Calculated properties

We ran DFT-r2SCAN on InRu5Y6 [No. 65] and found that its ε2^inter(0.5 eV) is 88, its ε2^inter(0.75 eV) is 75, its ε2^inter(1 eV) is 40, its ε2^inter(1.25 eV) is 24, its ε2^inter(1.5 eV) is 18 and its ε2^inter(2 eV) is 11. We ran DFT-r2SCAN on Ca2TiRh5B2 [P4/mbm] and found that its ωp is 3.31 eV, its root mean square (RMS) electron velocity on the Fermi surface is 4.62 ×10⁵ m/s, its interconnect figure of merit ρλ is 22.4 ×10⁻¹⁶ Ω m², its minimum plasma energy ħω_p is 3.24 eV, its plasma frequency along the direction where it is highest is 3.45 eV and its product of resistivity and electron mean free path along the most favourable axis is 19.4 ×10⁻¹⁶ Ω m². We ran DFT-r2SCAN on Cu3Au-type Pt3V (+2% uniaxial strain along [111]) and found that its a is 3.912 Å, its ρ is 17.66 g/cc, its mean nearest-neighbour (NN) spacing is 2.743 Å, its minimum first-shell distance around Pt is 2.743 Å, its maximum first-shell Pt–neighbour separation r_max is 2.789 Å and its average transverse strain is -0.487 %. Experiment gives unstrained Pt3V (Pm-3m) a = 3.87 Å (diffraction). When Na2PbRh2O6 [C2/m] is calculated with r²SCAN shifted to the HSE06 gap, the calculated offset of the absorption onset above the band gap is 0.41 eV, the photon energy at which the direct absorption coefficient reaches 10 μm⁻¹ is 2.82 eV, the coefficient of direct absorption for 589 nm light is 0.00 per μm and the η_max of an ideal 0.5 μm thick solar cell (direct transitions only) is 7.5 %.